Simulation summary

HSE06 hybrid DFT gives CuGeF6 (P-1, No. 2) a high-frequency dielectric constant ε_∞ of 2.23, a refractive index of 1.49, a birefringence magnitude of 0.043, a normal-incidence reflectivity from ε_∞ of 0.039 and an electronic dipole polarizability of 6.48 Å³ per formula unit.
r²SCAN+U gives Mn2Fe3Cr(PO4)6 (P1, No. 1) a μ_0M_s of 0.43 T.
r2SCAN meta-GGA gives AgTaF6 (R-3, No. 148) a bulk-to-shear modulus ratio of 2.08, a compressional wave velocity of 1.87 km s⁻¹, a shear-wave speed c_s of 1.01 km s⁻¹, an average speed of sound of 1.13 km s⁻¹, a θ_D of 133 K and a κ_L,min of 0.34 W/m-K.
r2SCAN meta-GGA predicts that Li2Ni12P7 (P-6, No. 174) has a shear modulus G of 51.4 GPa, an E of 140 GPa, a Poisson coefficient of 0.36, a density ρ of 6.39 g/cm3, an inverse volume compressibility of 167 GPa and an elastic anisotropy (universal index) of 0.36.
r2SCAN meta-GGA gives Sr4PtAg3 (Pmm2) a density of electronic states at ε_F of 0.49 per eV per atom.
HSE06 hybrid DFT predicts that YCdAsO (P4/nmm, No. 129) has a volume per atom of 19.0 Å³/atom.
DFT (PBEsol) gives Ni3O2 (Cmcm, No. 63) (remark: doubtful) a volume per atom of 9.9 Å³/atom.
r²SCAN+U predicts that Li2VF5 (C2/c) has a bulk-to-shear modulus ratio of 2.02, a compressional wave velocity of 5.61 km s⁻¹, a shear-wave speed c_s of 3.06 km s⁻¹, an average speed of sound of 3.42 km s⁻¹, a θ_D of 466 K and a κ_L,min of 1.4 W/m-K.
r²SCAN+rVV10 gives Ta10Se5S14 (R3) a density ρ of 7.75 g/cm3, a decomposition energy (negative if stable) of 4 meV/atom, an atomisation energy per atom of 5.99 eV/atom and a total DOS at the Fermi energy of 0.31 per eV per atom.
HSE06 hybrid DFT predicts that Ba3Y2Cu2PtO10 (C2/m, No. 12) has a maximum absolute site-projected moment within Cu spheres of 0.69 μ_B.
HSE06 hybrid DFT predicts that Ca4Mg2BiAsSb2 (Pm, No. 6) has a compression modulus of 39 GPa.
r2SCAN meta-GGA predicts that MgRh4CuGa2 (P4/mmm, No. 123) (remark: metallic, and in good metals electrons carry most of the heat) has a bulk-to-shear modulus ratio of 2.13, a compressional wave velocity of 5.64 km s⁻¹, a shear-wave speed c_s of 3.03 km s⁻¹, an average speed of sound of 3.38 km s⁻¹, a θ_D of 423 K and a κ_L,min of 1.2 W/m-K.
r2SCAN meta-GGA predicts that LaNiZn2Ga (Imm2) has a wavelength of the reflectance dip of 530 nm and a reflectivity at the dip of 50 %.
r²SCANh predicts that delafossite AgInO2 (R-3m) has a volume per atom of 14.6 Å³/atom. Experimentally, it has a volume of 14.63 Å³/atom (diffraction).
r2SCAN meta-GGA gives a neutral As interstitial in MnTi3C2As2 (P3m1, No. 156) (supercell size: 32 atoms, reference: pure elements) a defect formation energy of 6.40 eV.
r²SCAN with hybrid band edges gives the ScO1.29N0.14/1L MoS2 heterojunction (remark: a learned potential made the glass; this method failed its lab check) an electron barrier height of 2.758 eV and a hole barrier height of 0.209 eV.
r2SCAN meta-GGA gives Rh3PdSn4 (Pm, No. 6) a N(E_F) with SOC of 0.42 per eV per atom.
r²SCAN+rVV10 gives TlAcGeS4 (P21/m, No. 11) an electric field gradient V_zz at Tl of 5.26 ×10²¹ V/m², a (V_xx − V_yy)/V_zz at the Tl site of 0.38, an electric field gradient V_zz at Ac of -16.1 ×10²¹ V/m², a (V_xx − V_yy)/V_zz at the Ac site of 0.95, an electric field gradient V_zz at Ge of -3.36 ×10²¹ V/m² and a (V_xx − V_yy)/V_zz at the Ge site of 0.81.
r2SCAN meta-GGA predicts that AgCdF6 (P-1, No. 2) has a m_e* of 5.20 mₑ.
DFT (PBEsol) gives Sr3Al (P4/mmm) a lowest optical phonon frequency at Γ (imaginary shown as negative) of 56.01 cm⁻¹, a basal-plane resistivity due to electron-phonon scattering at 300 K of 46.31 μΩ cm, a phonon resistivity ρ_ph parallel to c at T = 300 K of 45.84 μΩ cm, an electron-phonon coupling strength λ of 0.375 and a 300 K electron mean free path of 5.585 nm.
r²SCAN+rVV10 gives ordered Cs3OBr0.5Cl0.5 (R3, No. 146) a m_e* of 0.39 mₑ.
r²SCAN+rVV10 and PBEsol+U predicts that NiPS3 (C2/m) has a frequency of the highest polar LO mode of 592 cm⁻¹.
HSE06 hybrid DFT predicts that a Sn vacancy in ordered ZnSn0.5Si0.5N2 (Pmn21, No. 31) has a (+3/+2) level relative to the valence band maximum of 0.78 eV, a (+3/+2) level's depth below the conduction band minimum of 1.77 eV, a (−1/−2) level relative to the valence band maximum of 1.57 eV, a (−1/−2) level's depth below the conduction band minimum of 0.98 eV, a (−2/−3) level relative to the valence band maximum of 2.06 eV and a (−2/−3) level's depth below the conduction band minimum of 0.50 eV.
r²SCAN+U gives BaCo2Si2O7 (C2/c, No. 15) a m_e* (DOS) of 14 mₑ, an effective density of states for electrons at T = 300 K of 1.2e+21 cm^-3, an energy difference from the first conduction band to the next with the same spin of 0.00 eV, an E_CBM(opposite spin) − E_CBM of 0.14 eV, a hole effective mass of 11 mₑ and a hole DOS effective mass of 7.0 mₑ.
r2SCAN meta-GGA gives a (1 0 0)-oriented surface of SrCu2S2 (I41/amd, No. 141) a surface energy γ of 0.43 J m-2.
DFT (PBEsol) gives Zr2Ir (I4/mcm, No. 140) (+4.5% [100]/[001] shear strain) a lowest optical phonon frequency at Γ (imaginary shown as negative) of 74.26 cm⁻¹.
r2SCAN meta-GGA predicts that Hf4Mn2In5 (P2/m) has a minimum Mn–Mn interatomic distance of 2.56 angstrom, a closest Hf–Mn contact distance of 2.70 angstrom, a closest Mn–In contact distance of 2.83 angstrom and a minimum In–In interatomic distance of 3.02 angstrom.
r2SCAN meta-GGA predicts that Zr6MnAu (I4/mmm) has a volume per atom of 21.2 Å³/atom.
r2SCAN meta-GGA gives Zr6MoIr5 (Cmmm, No. 65) a CIE L* of 77, a CIE a* of 1, a b* value of 2 and a CIE 1976 a,b chroma of 2.
r²SCAN+rVV10 gives ordered K0.5Na0.5PbAs (P3m1, No. 156) a calculated SOC-corrected minimum direct gap of 0.38 eV.
r²SCAN+U predicts that Ag2MgCoF6 (P21/c) has a number of 4d electrons per silver atom in filled states of 10, a mean energy of the filled silver 4d states measured from the valence band edge of -0.74 eV, a number of 3d electrons per cobalt atom in filled states of 7.1, a mean energy of the filled cobalt 3d states measured from the valence band edge of -2.14 eV, a number of 2p electrons per fluorine atom in filled states of 5.8 and a mean energy of the filled fluorine 2p states measured from the valence band edge of -4.00 eV.
r2SCAN meta-GGA predicts that Li4Ba2SrAs4 (Immm, No. 71) has a bulk-to-shear modulus ratio of 1.33, a compressional wave velocity of 4.32 km s⁻¹, a shear-wave speed c_s of 2.65 km s⁻¹, an average speed of sound of 2.92 km s⁻¹, a θ_D of 305 K and a κ_L,min of 0.66 W/m-K.